Simulation summary

| compound | space group | system | theory | remark | calculated Eg [eV] | experimental value |
|---|---|---|---|---|---|---|
| Y6SnSi2Te3 | C2/m | - | hybrid DFT (HSE06) | - | 0.00 | - |
| Ca3SnCl8 | R-3m | - | hybrid DFT (HSE06) | - | 4.39 | - |
| La2InAl2 | P4/mbm | - | DFT (r2SCAN) | - | 0.00 | - |
| HfAu4Ga (100) | Cmmm | 7.3 Å film | hybrid DFT (HSE06) | - | 0.00 | - |
| lithium europium tetraphosphate | C2/c | - | hybrid DFT (HSE06) | - | 3.69 | - |
| AcAgCl4 | C2/m | - | hybrid DFT (HSE06) | - | 4.13 | - |
| Zn2MoO4(TeO3) | P21 | - | BEEF-vdW | - | 3.46 | - |
| Y4Te3S4 | C2/m | +3.6% shear strain between [100] and [010] | hybrid DFT (HSE06) | - | 2.16 | - |
| CoPtNiSi3 | Pmm2 | - | DFT-LDA | - | 0.00 | - |
| LiZrNO | Pmmn | on the lattice of LiTiNO | DFT (r2SCAN) | doubtful: a control may not isolate what it is meant to, or may not be quite as described | 1.16 | - |
| SnGe7 | P-43m | - | hybrid DFT (HSE06) | - | 0.13 | SnGe7 (alloy, Fd-3m): band gap 0.46 eV (film, 295 K, photoluminescence peak) |
| RbKZnSn | P21/m | - | hybrid DFT (HSE06) | - | 0.70 | - |